Simulation summary

We ran DFT-HSE06 on neutral V_Ge (site 3 of 7) in ordered Si0.5Ge0.5 (space group P1, no. 1) (28 atoms per supercell) (remark: doubtful: the k-mesh, or the interpolation on it, may be too coarse) and found that its computed energy gap between occupied and unoccupied states is 0.000 eV, its total magnetic moment per cell is 0.500 μ_B and its maximum local spin moment is 0.102 μ_B.
When cubic calcium zirconate is calculated with MACE-MPA-0 (machine-learned potential), the volume per atom is 14.4 Å³ per atom. In experiments on CaZrO3 (Pm-3m), the volume is 12.99 Å³/atom (diffraction).
When C7H5LaO7S (space group P-1, no. 2) is calculated with r²SCAN+rVV10, the electron effective mass at 12° from the a axis is 3.7 m_0, the electron effective mass me* at 16° to [1−11] is 16 m_0 and the electron effective mass m* along a direction tilted 17° from the reciprocal axis b* is 31 m_0.
When Cu2ZnSiTeS3 (1 1 0) (space group Cm, no. 8) (terminated by half a plane of Zn, with Te beneath, from the bulk band edges) is calculated with DFT-r2SCAN, the surface ionization potential is 4.39 eV.
When Pm-3m NbIr3(110) on P-4m2 InGaSb2(100) [zincblende (110)] is calculated with r²SCAN+rVV10 with HSE06 band edges (remark: this method failed a lab check: a barrier's change between two metals on one substrate), the n-type Schottky barrier is 0.30 eV and the p-type Schottky barrier is -0.18 eV.
When the (0 1 0) surface of ZnTiO3 (zinc metatitanate) (space group Cmc21, no. 36) (13.7-Å-thick slab) is calculated with DFT-r2SCAN, the surface ionization potential is 6.45 eV.
We ran DFT-r2SCAN on Hf2TiSe4 (space group C2/m) and found that its magnetic moment per atom is 0.00 μB/atom.
When Dy5Se7 (space group C2/m) is calculated with r²SCAN+rVV10, the elongation of the equilibrium crystal shape is 1.03, the flatness of the Wulff construction is 1.09, the area fraction of the dominant facet family in the Wulff shape is 49 %, the average surface energy γ_avg of the Wulff particle is 0.75 J m⁻², the formation energy E_f of 5 nm NPs is -2.024 eV per atom and the sphericity Ψ of the equilibrium particle shape is 0.88.
We ran DFT-r2SCAN on HfNbRu2 (space group P4/mmm, no. 123) and found that its Nb NQCC (absolute value) is 1.00 MHz, its highest ν_NQR(Nb) is 0.167 MHz, its Ru-site Vzz is 1.75 ×10²¹ V/m², its asymmetry parameter η of the Ru EFG tensor is 0.00, its Ru NQCC (absolute value) is 19.5 MHz and its highest ν_NQR(Ru) is 5.85 MHz.
We ran DFT-r2SCAN on Zr2Ni2In (space group P4/mbm) and found that its magnetic moment per atom is 0.00 μB/atom.
When La2AgScSe5 (space group Cmc21, no. 36) is calculated with r²SCAN+rVV10, the splitting of the top two valence bands is 0.45 eV.
We ran r²SCAN+rVV10 on the Sn(100)/PdCoO2(0001) interface, lattice match 3 and found that its work of separation per unit area is 3.80 J m⁻², its shortest nearest-neighbour distance across the interface is 2.48 angstrom and its contact potential difference (CPD) is -0.292 eV.